Formula  Symmetry  System  Theory  Remark  Result
SrTiPd₂Al  I4̄m2  -  MACE-MPA-0 (machine-learned potential)  -  heat of formation -0.59 eV/atom
Cs₂AgAuTe₂  P6̄m2  -  BEEF-vdW  -  Voigt–Reuss–Hill shear modulus 11.80 GPa; VRH Young's modulus 29.83 GPa; C11 49.54 GPa; C12 23.12 GPa; C13 7.82 GPa; C33 27.43 GPa
Pd₂CuAg  R3̄m  -  r2SCAN meta-GGA  -  DOS(EF) 0.47 per eV per atom
N6S5  C2/c  (10-1) surface  r2SCAN+rVV10  -  specific surface energy 0.16 J/m^2
ScNbPd₁₄  P4/mmm  -  r2SCAN meta-GGA  -  bare plasma frequency ωpl 3.72 eV; vF,rms 2.88 ×10⁵ m/s; ρ0λ product 12.5 ×10⁻¹⁶ Ω m²; smallest intraband plasma frequency 3.27 eV; ωp,max 3.92 eV; figure of merit ρλ along the optimal transport axis 11.7 ×10⁻¹⁶ Ω m²
Sc₄Co₂NiZn  R3̄m  [11̄00] axis strained uniaxially by +4.5%  r2SCAN meta-GGA  -  mean strain normal to the load axis -1.321 %
RbFeCl₄  Pnma  -  r2SCAN+U+rVV10  -  hull distance 0.0 meV per atom; ρ_calc 2.64 g/cm³
calcite-type GaBO3  R-3c  temperature: 300  Boltzmann equation in r2SCAN  -  Tr(κL)/3 at room temperature from DFT (r2SCAN) and the Boltzmann transport equation 17.09 W/mK; r2SCAN BTE phonon thermal conductivity κph in the direction of poorest heat conduction at room temperature 16.91 W/mK; ratio of maximum to minimum directional lattice thermal conductivity at room temperature from the Boltzmann transport equation with the r2SCAN functional 1.03; mean relative phonon linewidth at room temperature (BTE, r2SCAN) 1.09 %; off-diagonal share of the lattice thermal conductivity at room temperature from r2SCAN Boltzmann transport 2.10 %
Ca₂BN₂H  Pnma  -  PBEsol ΔSCF, scaled to measurement  -  estimated E_abs (Ce³⁺, lowest 4f→5d) 2.32 eV
In₃AlGaPAs₄  C2  -3% biaxial strain parallel to (100)  r2SCAN meta-GGA  -  E(ε) − E(0) 15.08 meV per atom; average in-plane normal stress (+ tensile, − compressive) -3.234 GPa
Rh₁₃Pt₃  Amm2  -  r2SCAN meta-GGA  -  partial DOS of Rh 4d states at EF per eV and Rh atom 1.34; partial DOS of Pt 5d states at EF per eV and Pt atom 0.92
K2Ge2Se3  C2/m  -  r2SCAN+rVV10  -  heat of formation -0.73 eV/atom
KNaTe  Pnma  I on Te's site, in the growth that favours it most  r2SCAN+rVV10 with HSE06 band edges  further charges may be stable  energy of defect formation with the Fermi level at the gap centre -0.33 eV
Sr2SiO4  P21/m  -  r2SCAN meta-GGA  -  pressure coefficient of the band gap dE_g/dP 100 meV/GPa; theoretical derivative of the band gap with respect to ln V -5.40 eV; theoretical hydrostatic deformation potential of the lowest direct gap (dE/d ln V) -6.14 eV; K 53.9 GPa
L21 Co₂TiGa  -  -  r2SCAN meta-GGA  -  cohesion energy 4.75 eV/atom
Nb₃VMn₄  P4/mmm  -  r2SCAN meta-GGA  -  interband imaginary permittivity ε″ at 3 eV 25; interband imaginary permittivity ε″ at 5 eV 14